DFT results

Calculations on double perovskite Ba2YNbO6 (+1.6% (001) biaxial strain) with r²SCAN yield a mass density of 5.920 g/cm3, a mean nearest-neighbor separation of 2.225 Å, a minimum first-shell distance around Y of 2.214 Å, a longest Y bond length in the first coordination shell of 2.278 Å and a perpendicular strain ε⊥ along the (001) normal of -0.780 %. When unstrained Ba2YNbO6 (Fm-3m) is measured, the density is 6.11 g/cm³.
Calculations on RbKAu2Te2 in P-3m1 with r2SCAN+rVV10 yield a tellurium 5s occupation number per atom of 1.8, an occupied Te 5s band center relative to the Fermi level of -11.83 eV, a tellurium 5p occupation number per atom of 4.8 and an occupied Te 5p band center relative to the Fermi level of -3.15 eV.
With PBE0, we obtain for monoclinic K3Cr2P3S12 in P21/c (remark: it relaxed far from the starting structure) a lattice parameter a of 10.023 Å, a b-axis lattice constant of 12.757 Å, a lattice parameter c of 19.471 Å and a unit cell parameter beta of 113.56 deg.
Calculations on tetragonal Pt2NiIn in P4/mmm with r2SCAN with spin–orbit coupling yield an orbital moment μL of Ni for spins parallel to the c axis of 0.017 μB and an orbital moment of Pt for a-axis magnetisation of 0.031 μB.
Calculations on triclinic Cu2Fe3Ti(PO4)6 in P1 with r2SCAN+U yield a V/N of 12.0 A^3/atom.
With HSEsol, we obtain for Cu7P in Fm-3m a density of electronic states g(E) within roughly 0.4 eV on either side of the Fermi level of 0.175 states/eV per atom.
Calculations on orthorhombic LaYPdCu in Amm2 with r²SCAN yield an elastic constant C44 of 17.3 GPa, an elastic constant C55 of 26.0 GPa and an elastic constant C66 of 24.2 GPa.
With SevenNet-0 (machine-learned potential), we obtain for AlCo5Ni4 in P3m1 a B0 of 172 GPa.
With r²SCAN, we obtain for tetragonal CaZnSbF in P4/nmm (remark: without LO-TO splitting) a highest optical phonon frequency at Γ of 270 1/cm.
Calculations on the cubic C(110)/cubic BeSe(110) heterojunction with r2SCAN+rVV10 with HSE06 band edges yield a conduction band offset (C relative to BeSe) of 2.13 eV.
Calculations on Te on Al's site in ScAlTeO6 in P-31c with r2SCAN with HSE06 band edges (remark: further charges may be stable) yield an emission linewidth at 300 K for electron capture by the +2 charge state of 0.71 eV.
With r²SCAN, we obtain for orthorhombic TiTaNbMo3 in Cmm2 a λep of 0.612 and an electron MFP at 300 K of 5.678 nm.
With r²SCAN, we obtain for a Mg interstitial (Mg_i) in trigonal Sc4In2O9 in P-3c1 (remark: with one In atom pushed out of its site, with the framework broken) a single-atom magnesium binding energy in the host of -1.78 eV.
With r²SCAN, we obtain for hexagonal Ti2PtCuGa2 in P-6m2 a G-modulus of 72.8 GPa, a modulus of elasticity of 188 GPa, a lateral contraction ratio ν of 0.29, a mass density of 9.12 g/cm3, a bulk modulus under hydrostatic loading of 149 GPa and a Ranganathan–Ostoja-Starzewski anisotropy index of 0.27.
Calculations on MgCdS2 in P4/mmm (on the lattice of MgCdSe2) with MACE-MPA-0 (machine-learned potential) yield a Hill-averaged shear modulus GH of 21.09 GPa, a VRH-averaged elastic modulus E of 52.86 GPa, a C11 of 74.38 GPa, a C12 of 5.00 GPa, a C13 of 28.54 GPa and a C33 of 48.21 GPa.
Calculations on orthorhombic Sr3Zn4Sn4 in Immm with r²SCAN yield a R at λ = 450 nm of 54 %, a R at λ = 550 nm of 56 %, a R at λ = 633 nm of 53 % and a R at λ = 650 nm of 51 %.
With r²SCAN, we obtain for ZnGeAsP in I212121 a refractive index for light polarized along the a axis of 3.421, a n (E ∥ b) of 3.415 and a refractive index for light polarized along the c axis of 3.468.
With r²SCAN, we obtain for Ba3Ag3Zn in C2/m a mean Ba Bader volume of 32.6 Å3, a mean Ag Bader volume of 36.2 Å3 and a mean Zn Bader volume of 26.1 Å3.
Calculations on Zr3CSbN in P-3m1 with r²SCAN yield a zirconium 4d occupation number per atom of 2.8, an occupied Zr 4d band center relative to the Fermi level of -3.28 eV, a carbon 2p occupation number per atom of 3.3, an occupied C 2p band center relative to the Fermi level of -3.31 eV, an antimony 5s occupation number per atom of 1.6 and an occupied Sb 5s band center relative to the Fermi level of -10.15 eV.
With HSE06 with spin–orbit coupling, we obtain for negative charge carriers (e⁻) in orthorhombic CuPtAsS2 in Cmc21 a S at carrier concentration 1e+18 cm⁻³ and T = 600 K of -356 μV/K, a S at carrier concentration 1e+19 cm⁻³ and T = 600 K of -370 μV/K, a S at carrier concentration 1e+20 cm⁻³ and T = 600 K of -208 μV/K and a S at carrier concentration 1e+21 cm⁻³ and T = 600 K of -109 μV/K.
Calculations on tetragonal SrMgAuGe2 in I-4m2 with r²SCAN yield a maximum ρλ over the transport axes of 21.7 ×10⁻¹⁶ Ω m².
With HSE, we obtain for tetragonal CdIn2Te4 in I4/m a lowest optical-branch frequency at the BZ center (negative for an imaginary mode) of 45.77 1/cm.
Calculations on the O–Te complex (OAs–TeAs) in zincblende AlAs with r²SCAN (remark: the host may rearrange around O_As–Te_As(0)) yield a transition level ε(2+/0) measured from the VBM of 0.69 eV.
Calculations on trigonal FePtPaO6 in P-31c with r2SCAN+U shifted to the HSE06 gap yield a refractive index at 589 nm (E ⊥ c) of 2.72 and a refractive index at 589 nm for light polarized along c of 2.56.
With r2SCAN+U, we obtain for triclinic Li8Mn2Pa2O11 in P1 an oxygen 2p occupation number per atom of 5.0 and a band center ε_2p − E_VBM of occupied O states of -3.18 eV.
With r²SCAN, we obtain for monoclinic NiAuSn4 in P21/c a principal component of the electric field gradient at the nickel site of -1.15 ×10²¹ V/m², a Ni-site field-gradient asymmetry parameter of 0.36, an absolute value of the nuclear quadrupole coupling constant of nickel of 4.49 MHz and a highest nuclear quadrupole resonance frequency of nickel of 2.29 MHz.
Calculations on a H interstitial (H_i) in tetragonal Sc3MgSb3Te in P4/mmm with r²SCAN yield a ΔM_tot of the cell on adding one H atom of 0.00 μB.
Calculations on K2Sm2IrO7 in R-3c (at 600 K) with r²SCAN yield an intragrain lattice thermal conductivity along a for a grain size of 100 nm of 1.2 W/m-K, a b-axis κph within one 100 nm crystallite of 1.2 W/m-K and an intragranular κ_lat along the c axis (grain size 100 nm) of 1.6 W/m-K.
Calculations on a native Sr interstitial (Sr_i) in orthorhombic Sr2PO3N in Pnma (at the chemical potential limit most favorable to the defect) with r2SCAN with HSE06 band edges (remark: further charges may be stable) yield a defect formation energy of the +2 charge state for EF at the valence band edge of 0.32 eV, a defect formation energy of the +1 charge state for EF at the valence band edge of 4.22 eV and a defect formation energy of the 0 charge state for EF at the valence band edge of 8.72 eV.
With r²SCAN, we obtain for C14 Laves phase TaV2 a NN V–V separation of 2.49 Å and a shortest Ta–V bond length of 2.89 Å.
With r²SCAN, we obtain for rhombohedral NiCoPd2Te6 in R3 a shortest Co–Te bond length of 2.58 Å, a shortest Ni–Te bond length of 2.61 Å and a shortest Pd–Te bond length of 2.69 Å.
With r²SCAN, we obtain for cubic KF in F-43m a V/N of 25.3 A^3/atom. In experiments on KF (Fm-3m), the volume is 19.11 Å³/atom (diffraction).